DFT results

- Sc2GeTe4 in C2/m: r²SCAN V/N 30.0 Å³ per atom
- rubidium lithium dysprosium bromide (Rb2LiDyBr6) in No. 225: r²SCAN+rVV10 V/N 31.9 Å³ per atom [experimental value: Rb2LiDyBr6 (I4/mmm): volume 32.70 Å³/atom (diffraction)]
- Bi2OF4 in No. 2: r²SCAN+rVV10 V/N 14.4 Å³ per atom
- Nb3Ni in Pm-3n: r²SCAN+rVV10 V/N 16.2 Å³ per atom
- CaLaSbTe in No. 160: r²SCAN+rVV10 V/N 33.8 Å³ per atom
- CsAlGeO4 in No. 44: r²SCAN V/N 17.2 Å³ per atom
- vanadium tungsten carbide (VW4C3) in No. 140: PET-OMAD-S (machine-learned potential) V/N 11.2 Å³ per atom
- Pt-In-Sn compound Pt4InSn3 in No. 194: r²SCAN V/N 20.3 Å³ per atom
- ScHfNSe2 in No. 166, treated as non-magnetic: r²SCAN+rVV10 V/N 19.0 Å³ per atom
- NaYbP2S6 in No. 2: optB86b-vdW V/N 21.7 Å³ per atom
- NiAs-type MgS in P63/mmc: HSEsol V/N 17.3 Å³ per atom [experimental value: MgS (Fm-3m): volume 17.61 Å³/atom (diffraction)]
- TaPt6Cu in P4/mmm: r²SCAN V/N 15.0 Å³ per atom
- C7H8N4S in No. 4: r²SCAN+rVV10 V/N 9.8 Å³ per atom [experimental value: volume 10.49 Å³/atom (296 K, diffraction)]
- YCo2SiSb in No. 107: HISS (remark: doubtful) V/N 18.2 Å³ per atom
- Al4AsS3 in I4/mmm, +2.4% uniaxial strain along [001]: HSE V/N 17.4 Å³ per atom
- InB2NSb2 in No. 8: GGA-PBEsol V/N 18.0 Å³ per atom
- titanium iron germanide (TiFeGe) in No. 194: MACE-MPA-0 (machine-learned potential) V/N 13.7 Å³ per atom
- LaBS3 in No. 11: r²SCAN V/N 22.0 Å³ per atom
- Mg2Si in Fm-3m, +2% biaxial strain in the (111) plane: PBEsol+D3(BJ) V/N 21.4 Å³ per atom [experimental value: unstrained Mg2Si (Fm-3m): volume 21.34 Å³/atom (diffraction)]
- cesium vanadium tin antimonide (Cs2V3Sn2Sb3) in No. 166: r²SCAN+rVV10 V/N 28.1 Å³ per atom
- Na2InBS4 in No. 82: HSE V/N 21.5 Å³ per atom
- Ni4(PO4)3 in No. 122: r²SCAN+U V/N 10.2 Å³ per atom
- Al3Te2Se2 in No. 12: WC V/N 23.5 Å³ per atom
- YInSnCl6 in P312: r²SCAN+rVV10 V/N 31.7 Å³ per atom
- W-Au-Pd compound W2AuPd3 in No. 25: r²SCAN V/N 15.2 Å³ per atom
- TiPt2S4Te2 in No. 12: r²SCAN+D3(BJ) V/N 22.3 Å³ per atom
- Sr-Ir-In compound SrIrIn4 in No. 63: r²SCAN V/N 24.4 Å³ per atom
- A15 Mo3Al in Pm-3n: r²SCAN V/N 15.1 Å³ per atom
- Ca-La-Sn compound CaLa2Sn2 in No. 127: r²SCAN V/N 32.8 Å³ per atom
- Cu4In4Se7S in No. 44, [010] axis strained uniaxially by -3.6%: GGA-PBEsol V/N 23.4 Å³ per atom
- ordered MgSe0.75Te0.25 in No. 160: PET-OMat-S (machine-learned potential) V/N 28.7 Å³ per atom
- Au-Al compound AuAl in No. 221: EAM (force field) V/N 17.6 Å³ per atom